Calculated properties

LaGa<sub>2</sub>Sb (lanthanum gallium antimonide) in P4/mmm by DFT-PBEsol → mean atomic volume 23.2 Å³/atom
Sc4InGaO in Cmcm by DFT-r2SCAN → mean atomic volume 19.5 Å³/atom
C15 ZrCo<sub>2</sub> in Fd-3m by WC → mean atomic volume 13.2 Å³/atom [lab value: volume = 13.89 Å³/atom (diffraction)]
RbNa<sub>2</sub>Sc<sub>3</sub>Te<sub>6</sub> (rubidium sodium scandium telluride) in Cm by DFT-PBEsol → mean atomic volume 30.2 Å³/atom
Zr<sub>4</sub>InB<sub>2</sub>S in P-6m2 by DFT (LDA) → mean atomic volume 17.3 Å³/atom
C<sub>34</sub>H<sub>20</sub>N<sub>2</sub>O<sub>8</sub> in P-1 by r²SCAN+rVV10 → mean atomic volume 9.8 Å³/atom
YMn2Ge2 in I4/mmm, No. 139 by DFT-HSE06 → mean atomic volume 19.0 Å³/atom
Ti<sub>2</sub>VTeSe<sub>4</sub> in P-1 by r²SCAN+rVV10 → mean atomic volume 21.9 Å³/atom
body-centered orthorhombic BeH<sub>2</sub> by DFT (LDA) → mean atomic volume 7.0 Å³/atom [lab value: volume = 8.09 Å³/atom (diffraction)]
MnIn<sub>2</sub>Zr<sub>2</sub>Se<sub>6</sub> (manganese indium zirconium selenide) in C2/m by r²SCAN+rVV10 → mean atomic volume 26.2 Å³/atom
intermetallic ScTiFe<sub>4</sub> in F-43m by BEEF-vdW (remark: doubtful) → mean atomic volume 13.7 Å³/atom
intermetallic Mg<sub>5</sub>Zn<sub>3</sub> in C2/m by DFT-r2SCAN → mean atomic volume 19.0 Å³/atom
C<sub>13</sub>H<sub>18</sub>N<sub>2</sub>O<sub>4</sub> in Cc by r²SCAN+rVV10 → mean atomic volume 8.8 Å³/atom
CdBe<sub>7</sub>S<sub>5</sub>Se<sub>3</sub> in P3m1, +0.5% biaxial strain in the (0001) plane by SevenNet-0 (machine-learned potential) → mean atomic volume 16.9 Å³/atom
CsIn<sub>2</sub>TiBr<sub>6</sub> (cesium indium titanium bromide) in Cm by r²SCAN+U+rVV10 → mean atomic volume 33.0 Å³/atom
ScPtIn in P-62m by DFT-r2SCAN → mean atomic volume 19.4 Å³/atom
Sn<sub>3</sub>Se<sub>7</sub> (tin selenide) in P-3m1 by r²SCAN+rVV10 → mean atomic volume 26.1 Å³/atom
Li<sub>2</sub>GaBTe<sub>4</sub> in I-4 by optB86b-vdW → mean atomic volume 26.7 Å³/atom
CuBi<sub>3</sub>O<sub>6</sub> (copper bismuth oxide) in P2/m by DFT-HSE06 → mean atomic volume 14.6 Å³/atom
K2AgAcF8 in P-1 by DFT-r2SCAN → mean atomic volume 17.4 Å³/atom
InAlSeS2 in P61 by DFT-HSE06 → mean atomic volume 24.9 Å³/atom
CsC<sub>2</sub>AsH<sub>6</sub>Se<sub>2</sub> in C2/c by DFT-r2SCAN → mean atomic volume 18.5 Å³/atom [lab value: volume = 18.13 Å³/atom (292 K, diffraction)]
RbNiI<sub>3</sub> (rubidium nickel iodide) in P6<sub>3</sub>/mmc by r²SCAN+U+rVV10 → mean atomic volume 35.8 Å³/atom
PdRhIn2 in P4/mmm by DFT (LDA) → mean atomic volume 16.3 Å³/atom
ZrNi<sub>2</sub>Si<sub>2</sub> (zirconium nickel silicide) in I4/mmm, -1% biaxial strain in the (100) plane by DFT-r2SCAN → mean atomic volume 13.4 Å³/atom [lab value: unstrained ZrNi2Si2 (I4/mmm): volume = 13.61 Å³/atom (diffraction)]
LiAl<sub>2</sub>C<sub>2</sub> (lithium aluminum carbide) in P-3m1 by DFT-PBEsol → mean atomic volume 10.8 Å³/atom
HfGeN<sub>2</sub>O in I4mm by SevenNet-0+D3(BJ) (machine-learned potential) → mean atomic volume 15.3 Å³/atom
Mg<sub>2</sub>Si<sub>5</sub>O<sub>12</sub> in C222 by DFT-r2SCAN → mean atomic volume 13.8 Å³/atom
K2ThI6 in P-31m, No. 162 by r²SCAN+rVV10 → mean atomic volume 47.9 Å³/atom
SrCuP<sub>2</sub> (strontium copper phosphide) in Cmcm by DFT-r2SCAN → mean atomic volume 18.7 Å³/atom
La<sub>7</sub>Zr<sub>5</sub>Os<sub>3</sub>O<sub>28</sub> (lanthanum zirconium osmium oxide) in R-3m by DFT-r2SCAN → mean atomic volume 14.1 Å³/atom
intermetallic Hf<sub>2</sub>PtAg<sub>3</sub> in P4mm by DFT-r2SCAN → mean atomic volume 18.1 Å³/atom